Ba4MgSi2N6 [Fddd] was studied in HSE, where its theoretical energy band gap equals 2.55 eV. Within r²SCAN, Hg3BeSe2Te2 [R3m] is found to have a min. optical phonon freq. at Γ (imag. as negative) of 14.12 cm-1. WNiB2 [Pnma] was studied in r²SCAN (remark: metallic, and in good metals electrons carry most of the heat), where its electronic part of the thermal conductivity at 300 K derived from the electrical resistivity via the W–F law equals 29 W/(m K), its K/G equals 1.93, its longitudinal sound velocity v_L equals 6.76 km/s, its transverse elastic wave velocity v_t equals 3.74 km/s, its v_m equals 4.17 km/s, its Debye temperature T_D equals 595 K and its minimum lattice thermal conductivity κ_min equals 1.8 W/(m K). Ag3CrO4 [C2] was studied in HSE, where its theoretical direct gap E_g^dir equals 1.89 eV. Within r2SCAN+D3(BJ), Mg3Zn2Se5 [I-4m2] is found to have a V/N of 24.4 Å^3/atom. Within r2SCAN+rVV10, Ba4Te3Se [Pmmm] is found to have a K_0 of 34 GPa. Within r²SCAN, La2IrGe3 [P6/mmm] is found to have a La 5d partial density of states at the Fermi level per eV per La atom of 0.54, a La 4f partial density of states at the Fermi level per eV per La atom of 0.082, an Ir 5d partial density of states at the Fermi level per eV per Ir atom of 0.46, a Ge 4s partial density of states at the Fermi level per eV per Ge atom of 0.008 and a Ge 4p partial density of states at the Fermi level per eV per Ge atom of 0.26. Within r2SCAN+rVV10, C9H12OS5 [P-1] is found to have a K_0 of 12 GPa. Within r²SCAN, Ba2LaAcO4Br2 [Amm2] is found to have a formation energy from the elements of -3.22 eV atom⁻¹. Within r²SCAN, SrCa3Ge6 [Pm] is found to have a formation energy from the elements of -0.38 eV atom⁻¹. Within r2SCAN0, BN [F-43m] (remark: without LO-TO splitting) is found to have an ω_max(Γ) of 1085 cm-1. As measured, it has a highest zone-centre phonon of 1055 cm⁻¹ (zinc blende, UV Raman). Within r2SCAN+rVV10, a W5Si3(110)/BAs(110) stack (remark: this method failed a lab check: work of separation) is found to have a work of separation per unit area of 2.29 J/m^2. Within r²SCAN, NbPd5Cu2 [I4/mmm] is found to have a Drude plasma energy ħΩ_p of 3.43 eV, a v_F,rms of 4.85 ×10⁵ m/s, an interconnect figure of merit ρλ of 22.4 ×10⁻¹⁶ Ω m², a smallest intraband plasma frequency of 3.19 eV, a largest principal value of ω_p of 3.86 eV and a ρλ product along the best axis of 20.5 ×10⁻¹⁶ Ω m². Within r2SCAN+rVV10 with HSE06 band edges, WSe2(0001) with a PtCoO2(0001) overlayer (remark: this method failed a lab check: a barrier's change between two metals on one substrate) is found to have an electron barrier height of 0.472 eV and a hole barrier height of 0.944 eV. Ba2IrSbN [P4/mmm] was studied in r2SCAN+rVV10, where its V_zz(Ba) equals 12.6 ×10²¹ V/m², its electric field gradient asymmetry η at the barium nucleus equals 0.26, its magnitude of e²qQ/h at the Ba site equals 71.9 MHz, its highest Ba NQR frequency equals 36.3 MHz, its V_zz(Sb) equals 45.2 ×10²¹ V/m² and its electric field gradient asymmetry η at the antimony nucleus equals 0.00. Ti2Se [C2/m] was studied in HSE, where its theoretical energy band gap equals 0.00 eV. LuWO4Cl [P-1] (at a temperature of 300 K) was studied in r²SCAN, where its frequency at 50% cumulative lattice thermal conductivity for 100 nm grains equals 49 cm-1 and its frequency at 90% cumulative lattice thermal conductivity for 100 nm grains equals 220 cm-1. Ti2AlGe3 [Amm2] was studied in r²SCAN, where its Drude plasma energy ħΩ_p equals 3.08 eV, its v_F,rms equals 4.40 ×10⁵ m/s, its interconnect figure of merit ρλ equals 24.8 ×10⁻¹⁶ Ω m², its smallest intraband plasma frequency equals 2.41 eV, its largest principal value of ω_p equals 4.02 eV and its ρλ product along the best axis equals 16.3 ×10⁻¹⁶ Ω m². The Cd-O pair (Cd(Ga)–O(P)) in zinc blende GaP was studied in r²SCAN, where its metastable acceptor ionization energy (0/-) equals 1.54 eV and its metastable trap level E_t − E_v (-/2-) equals 1.58 eV. Within r2SCAN shifted to the HSE06 gap, K4MgW3O12 [P-1] is found to have a n(589 nm) at 52° from the a axis of 1.74, an index of refraction at 589 nm along a principal axis tilted 27° from b of 1.75 and a RI at 589 nm (36° from the c axis) of 1.75. Within r²SCAN, a neutral Nb monovacancy (V(Nb)) (site 3 of 3) in Nb5Te [Cmmm] (Nb-rich environment, 24 atoms per supercell) is found to have a ΔE_f of 2.88 eV. Within HSE, Ta2CN [P3m1] (-3% biaxial strain in the (0001) plane) is found to have a min. optical phonon freq. at Γ (imag. as negative) of 73.15 cm-1. Ga4B6O15 [R3] (at 600 K) was studied in r²SCAN, where its median phonon group velocity (heat-carrying modes, minimum-κ direction) equals 2.7 km/s and its median relaxation time of heat-carrying phonons along the lowest-κ direction equals 6.4 ps. Within r²SCAN, MgHfZr2N [P4/mmm] is found to have a DOS at E_F of 0.54 per eV per atom. LuGaAl2O6 [R3m] was studied in GGA-PBEsol, where its min. optical phonon freq. at Γ (imag. as negative) equals 87.03 cm-1, its orientationally averaged electronic relative permittivity ε_r,∞ equals 3.955, its long-wavelength refractive index n_∞ averaged over polarisation directions equals 1.989 and its linear birefringence (e-ray index minus o-ray index) equals -0.044. Mg5ZnS4Te2 [P3m1] was studied in HSE, where its electron effective mass equals 0.26 m_0. Within HSE, Hf5C4N [R-3m] is found to have a formation energy from the elements of -1.25 eV atom⁻¹. Within r2SCAN with HSE06 band edges, interstitial H in Ag2CdSiSe2S2 [C2] (in the growth that favours it most) is found to have a defect formation energy at mid-gap of 1.39 eV. Within r²SCAN, Fe3Rh2Ir4 [C2/m] is found to have an absolute local spin moment on Fe including SOC of 3.13 μ_B. Within HSE06+SOC, AgAuGa2Te4 [I-4] is found to have a conductivity-to-relaxation-time ratio (undoped, a direction, 300 K) of 7.6e-06 ×10¹⁸ per Ω m s, a conductivity-to-relaxation-time ratio (undoped, a direction, 600 K) of 0.0070 ×10¹⁸ per Ω m s, a conductivity-to-relaxation-time ratio (undoped, a direction, 900 K) of 0.087 ×10¹⁸ per Ω m s, an undoped electrical conductivity over relaxation time along the c axis at 300 K of 1e-05 ×10¹⁸ per Ω m s, an undoped electrical conductivity over relaxation time along the c axis at 600 K of 0.0082 ×10¹⁸ per Ω m s and an undoped electrical conductivity over relaxation time along the c axis at 900 K of 0.099 ×10¹⁸ per Ω m s. Within LAK, Ba2HgS5 [Pnma] is found to have a theoretical energy band gap of 2.09 eV. MgPd6Te2 [P-62m] was studied in r²SCAN, where its density of states at the Fermi energy including spin-orbit interaction equals 0.40 per eV per atom.